First-principles data

crystal, symmetry, case, functional, remark, result, lab value
Tl₂Si₂O₇, C2/m, -, hybrid DFT (HSE06), -, calculated E_gap 2.68 eV, -
Zr₂N₂Po, P6₃/mmc, -, r2SCAN+rVV10, -, density 8.07 g/cm3; crystal binding energy relative to isolated atoms 6.37 eV/atom; DOS(EF) 0.17 per eV per atom, -
PbScSe₂, P4/mmm, -, PET-OMAD-S (machine-learned potential), -, mixing enthalpy with respect to Fm3̄m ScSe and Fm3̄m PbSe 191.6 meV per atom, -
Re₂UB₂C, Immm, -, DFT (r2SCAN), -, atomic volume 12.6 A^3/atom, -
ScI3O9, P63, -, SevenNet-0 (machine-learned potential), -, lowest zone-center optical phonon frequency (negative if imaginary) 22.61 1/cm, -
Sr2MgIrO6, Fm-3m, +2% biaxial strain in the (111) plane, DFT-PBE, -, lattice parameter a 8.025 Å; density 6.272 g/cm3; nearest-neighbor distance averaged over all atoms 2.129 Å; shortest Sr–neighbor distance in the first coordination shell 2.782 Å; longest Sr bond length in the first coordination shell 2.870 Å; lattice strain Δd/d0 of the (111) planes -1.401 %, -
LaTlSe₂, R3̄m, -, r2SCAN+rVV10, -, atomic volume 31.8 A^3/atom, -
ordered Sr₀.₅Ca₀.₅Rh₂Ge₂, P4/mmm, spin-unpolarized, DFT (r2SCAN), -, density 7.46 g/cm3; crystal binding energy relative to isolated atoms 4.97 eV/atom; DOS(EF) 0.29 per eV per atom, -
SrNaP, P6̄2m, -, r2SCAN+rVV10, -, max. Brillouin FOM (n⁷p²/ρv) 15.4 10⁻⁹ m² s/kg; pressure derivative of the average refractive index (dn/dP) -3.31 10⁻³ per GPa; maximum stress-optic constant C 9.5 per TPa; maximum acousto-optic figure of merit M2 for longitudinal waves 2.24 10⁻¹⁵ s³/kg, -
fcc aluminium, -, -, DFT (LDA), -, average DOS within approximately ±0.2 eV of the Fermi level 0.392 states/eV per atom; Fermi-surface average of vF 15.13 10⁵ m/s; orientationally averaged unscreened plasma frequency 12.59 eV; directionally averaged resistivity–mean free path product 4.932 10⁻¹⁶ Ω m², "plasma energy 15 eV, product of resistivity and mean free path 7.6 10⁻¹⁶ Ω m² (single crystal, by Fuchs' model, residual resistivity against thickness)"
Pt₃BrCl₅, P1, -, hybrid DFT (HSE06), -, "calculated smallest direct band-gap energy Eg,dir 2.78 eV", -
marcasite-type RuP2, Pnnm, -, DFT (r2SCAN), without LO-TO splitting, highest phonon wavenumber at q = 0 (without LO–TO splitting) 507 1/cm, -
YAu, Pm-3m, on the lattice of YRh, DFT-PBE, -, average DOS within approximately ±0.2 eV of the Fermi level 0.611 states/eV per atom; Fermi-surface average of vF 6.255 10⁵ m/s, -
OsCs₂O₂F₄, I4/mmm, -, r2SCAN+rVV10, -, net spin moment 0.00 μB per atom, -
AlScYN₃, P3m1, keeping the YScGaN₃ lattice, DFT-PBEsol, -, K0 178 GPa, -
barium titanium oxide (BaTiO₃), P2₁/c, -, DFT (r2SCAN), -, enthalpy of formation -3.41 eV/atom, BaTiO3 (P4mm): formation enthalpy -1659.8 kJ/mol (298 K)
indium(II) sulfide (InS), -, ultrathin sheet, DFT-PBE, -, calculated E_gap 1.64 eV, -
manganese(II) chromate (MnCrO₄), Cmcm, -, r2SCAN+U, -, highest magnetic moment on any atom 4.06 μB; saturation magnetisation μ_0M_s 0.77 T, "Mn0.5Cr0.5O2 (alloy, orthorhombically distorted rutile, CaCl2 type, Pnnm): saturation moment per atom 0.107 μB"
Zn₅Pt₁₁, P2/m, -, DFT (r2SCAN), -, density 17.52 g/cm3; E_hull (compound itself excluded from the hull) 32 meV per atom; crystal binding energy relative to isolated atoms 4.76 eV/atom; DOS(EF) 0.64 per eV per atom, -
TaTiCN, P3m1, -, DFT (r2SCAN), -, "lowest zone-center optical phonon frequency (negative if imaginary) 203.0 1/cm; ρab (phonon-limited, 300 K) 34.92 micro-ohm cm; e-ph resistivity at 300 K (I ∥ c) 18.27 micro-ohm cm; λe-ph 0.389; electron MFP at 300 K 8.016 nm", -
SrIn2, P63/mmc, -, r2SCAN+rVV10, -, density 6.02 g/cm3; E_hull (compound itself excluded from the hull) -102 meV per atom; crystal binding energy relative to isolated atoms 3.04 eV/atom; DOS(EF) 0.10 per eV per atom, -
Mn₂O₄H, C2/m, -, r2SCAN+U, -, density 4.61 g/cm3; E_hull (compound itself excluded from the hull) -2 meV per atom, -
Al₃Rh, Pm3̄m, -, DFT (LDA), -, lowest zone-center optical phonon frequency (negative if imaginary) 137.7 1/cm, -
Cd(OH)2, Pna21, -, r2SCAN+D4, -, density 4.89 g/cm3; E_hull (compound itself excluded from the hull) 25 meV per atom, Cd(OH)2 (P-3m1): density 4.79 g/cm³ (given as specific gravity)
TlBiO₈N₂, P222₁, -, r2SCAN+rVV10, -, atomic volume 11.8 A^3/atom, -
Mg₂BaSb₂, P3̄m1, biaxially strained by -0.8% in the (0001) plane, DFT-PBEsol, -, lowest zone-center optical phonon frequency (negative if imaginary) 70.49 1/cm; orientation-averaged phonon thermal conductivity at 300 K 6.395 W/m·K; lattice thermal conductivity perpendicular to the c axis at 300 K 6.464 W/m·K; c-axis lattice thermal conductivity at 300 K 6.256 W/m·K; average lattice thermal conductivity of the isotopically pure crystal at 300 K 6.519 W/m·K, -
Ta2W5Ru, Fmmm, -, DFT-PBE, -, atomic volume 16.3 A^3/atom, -
Sn₂CuAg₂Ni₃, Pmm2, biaxially strained by +2% in the (001) plane, MACE-MPA-0 (machine-learned potential), doubtful: it relaxed to a cell whose proportions differ from the given one's by over 8%, E(ε) − E(0) 0.775 meV per atom; mean in-plane stress σ∥ (positive = tensile) 0.371 GPa, -
AgHg4O4F, C2/c, -, r2SCAN+rVV10, -, density 10.53 g/cm3; crystal binding energy relative to isolated atoms 2.43 eV/atom, -
B2 GaRu, -, -, DFT (r2SCAN), -, atomic volume 13.5 A^3/atom, volume 13.64 Å³/atom (diffraction)
sodium tetrachlorobismuthate (NaBiCl₄), P1̄, -, r2SCAN+rVV10, -, density 4.05 g/cm3; E_hull (compound itself excluded from the hull) -8 meV per atom; crystal binding energy relative to isolated atoms 3.03 eV/atom, -
β-gallium oxide hydroxide, Pmn2₁, -, DD-r2SCANH with spin-orbit coupling, -, calculated E_gap 6.63 eV, "GaO(OH) (Pnma): band gap 4.9 eV (nanostructure, UV-vis absorption)"